Simulation summary

At the DFT (r2SCAN) level, monoclinic La3FeC4 in C2/m, #12 shows a magnetic moment on the iron atom of 1.11 Bohr magnetons.

At the DFT (r2SCAN) level, tetragonal MnCo3 in I4/mmm, #139 shows a magnetic moment on the manganese atom of 3.34 Bohr magnetons. As measured, Co0.75Mn0.25 (alloy, Fm-3m) has an ordered moment of 0.21 μB (for Mn, average moment).

At the DFT (r2SCAN) level, hexagonal La6NiSn2 in P-62m, #189 shows a magnetic moment on the nickel atom of 0.12 Bohr magnetons and a magnetic moment on the tin atom of -0.05 Bohr magnetons.

According to DFT (r2SCAN), cubic Rb4SrPu3O12 in Im-3m, #229 has a magnetic moment on the plutonium atom of 1.95 Bohr magnetons.